BaPbCu4O6 in C2/m; HSEsol; volume: 13.9 Å³/atom
CsN3O4(110) surface in Pca21, #29, terminated by Cs over O and Cs, from the bulk band edges; HSE06; surface ionization energy: 7.08 eV
In0.9375Al0.0625As0.5625P0.4375/In0.9375Al0.0625As0.9375P0.0625 interface on GaSb(001); HSE06 with spin–orbit coupling; electron barrier from the first layer into the second: -0.166 eV; hole barrier from the first layer into the second: -0.074 eV; calculated first layer's gap: 0.643 eV; calculated second layer's gap: 0.403 eV
In5AlAs6 in P31m, #157, neutral As vacancy (site 1 of 3), periodic cell with 36 atoms; HSE06; calculated widest gap near the Fermi level: 0.610 eV; calculated gap between filled and empty levels: 0.000 eV
MnNb4S8 in P63/mmc, #194; r2SCAN; colour CIELAB (L*): 65; colour CIELAB (a*): 0.00; colour CIELAB (b*): -4; colour CIELAB (C*): 4
ε-Fe3N; mBEEF; density of states within about 0.4 eV of the Fermi level: 0.608 states/eV per atom; spin polarisation near the Fermi level: -50.75 %; largest spin moment on one atom: 2.324 μB [measured: ordered moment 2.2 μB (powder, for Fe, 4.2 K, time-of-flight neutron diffraction)]
Ca2YCu4Ge4 in Immm, #71; r2SCAN; mean interband ε2 from 800 to 2500 nm: 24
Sc2FeCo3(10-10) surface in P63/mmc, #194, 8.4 Å thin film; PBEsol; density of states within about 0.2 eV of the Fermi level: 1.212 states/eV per atom; spin polarisation near the Fermi level: -48.49 %; largest spin moment on one atom: 2.063 μB
Mg4ZnTa3N8 in R-3m, #166; r2SCAN; reflectance (450 nm): 29 %; reflectance (550 nm): 21 %; reflectance (633 nm): 20 %; reflectance (650 nm): 19 %
SrAu5 in P6/mmm, (11-21) surface, ending in half a plane of Au over SrAu4; r2SCAN; surface energy: 0.82 J/m2
Cs2Pd3ScF12 in R-3m, #166; r2SCAN; quadrupole coupling size (Sc): 5.89 MHz; highest NQR line (Sc): 1.26 MHz
Ag2Au6GeSb in C2, #5, in the unit cell of Ag2Au6InSb; HISS; calculated band gap: 0.00 eV
Ac2FeCrO6 in P4/mmm, #123; r2SCAN+U; volume: 12.4 Å³/atom
BaCu(11-20) surface in R-3m, #166, 4.4 Å thin film; rev-vdW-DF2 (remark: doubtful: it includes the strain energy of another functional's geometry); surface energy: 0.57 J/m2
Tb3Se4 in I-43d, #220; r2SCAN (remark: 4f moments left out); magnetic moment: 0.00 μB/atom
V3CrGa2C2 in P3m1, #156; r2SCAN; states at the Fermi level: 0.57 per eV per atom
InGaAl4P2As4 in Cm, #8, in the unit cell of InGaAl4P2Sb4; optB86b-vdW; calculated smallest direct gap: 0.464 eV
Bi2CdS4 in C2/m; r2SCAN shifted to the HSE06 gap with spin–orbit coupling; refractive index at 589 nm (at 10° from c): 4.05; refractive index at 589 nm (at 36° from a): 4.19; refractive index at 589 nm (along b): 4.56
Ti2NbGe in P4/mmm, #123; r2SCAN; states at the Fermi level: 0.77 per eV per atom
AgCu2PS4 in Pmn21, self-trapped electron; r2SCAN (remark: no self-trapped carrier was found); trapping energy: 0.00 eV
Zr2SnC MAX phase in P63/mmc, #194; r2SCAN, quasi-harmonic to first order; mean linear thermal expansion at 300 K by r2SCAN: 7.7 10⁻⁶/K; mean linear thermal expansion from 300 to 1000 K by r2SCAN: 8.5 10⁻⁶/K; mean Grüneisen parameter at 300 K by r2SCAN: 1.56; thermal pressure coefficient at 300 K by r2SCAN: 3.10 MPa/K [measured: linear thermal expansion coefficient 8.3 10⁻⁶/K (211 MAX phase, polycrystal, dilatometry)]
SrPd in Cmcm; r2SCAN with spin–orbit coupling (remark: The undoped crystal's own electrons and holes change the coefficient by 10 μV/K or more up to 10²¹ per cm³ at 300 K, up to 10²¹ at 600 K and up to 10²¹ at 900 K, and the second set's often at heavier doping and lower temperature too. Those values, of which some even have their sign reversed, hang on the overlap, and on giving electrons and holes the same relaxation time); undoped conductivity over relaxation time (c, 300 K): 80 ×10¹⁸ per Ω m s; undoped conductivity over relaxation time (c, 600 K): 120 ×10¹⁸ per Ω m s; undoped conductivity over relaxation time (c, 900 K): 150 ×10¹⁸ per Ω m s
WSeTe on PdS2; r2SCAN+rVV10 with HSE06 band edges (remark: this method failed a lab check: barrier for holes); hole barrier from the lower sheet into the upper: -1.477 eV
Ba4AgAuI2 in P2/m, #10; r2SCAN+rVV10; sunlight absorbed by an opaque piece: 59 %; daylight through a 10 nm film: 72 %; width of hyperbolic range: 0.25 eV; mean interband ε2 from 800 to 2500 nm: 16